We ran LAK on palladinite (OPd) (+2% [001] uniaxial strain) and found that its calculated energy band gap is 0.00 eV. When unstrained OPd (P42/mmc) is measured, the band gap is 1.0 eV. When Ag2La2O5 (space group C2/m, #12) is calculated with HSE06, the calculated energy band gap is 0.00 eV. When YMg30MnO32 (space group P4/mmm) is calculated with HSE06, the calculated energy band gap is 0.00 eV. We ran HSE06 on As2O6Pb (space group P-31m, #162) and found that its calculated energy band gap is 3.84 eV. We ran PBEsol on Fe3Pt4Cu (space group P4/mmm) and found that its calculated energy band gap is 0.00 eV. When Cd2Hg2SSe3 (space group R3m, #160) is calculated with PBE0, the calculated energy band gap is 1.09 eV. We ran r²SCAN on CaMnCoP2 (space group I-4m2) and found that its calculated energy band gap is 0.00 eV. When CrCuS4Zr (space group P4122, #91) is calculated with HSE06, the calculated energy band gap is 1.11 eV. When Na2PdH6 (space group Fm-3m) is calculated with r²SCAN, the calculated energy band gap is 3.24 eV. When SeSn (space group P21/m, #11) (under uniaxial strain of -3% in the [100] direction, other dimensions fixed) is calculated with HSE06, the calculated energy band gap is 0.64 eV. As measured, unstrained SeSn (orthorhombic (GeS-type, Pnma)) has a band gap of 0.89 eV (single crystal, 300 K, optical absorption). We ran WC on K2SSe3SrZn2 (space group P1, #1) and found that its calculated energy band gap is 1.55 eV. When TaMnNi2 (space group I4/mmm) is calculated with r²SCAN, the calculated energy band gap is 0.00 eV.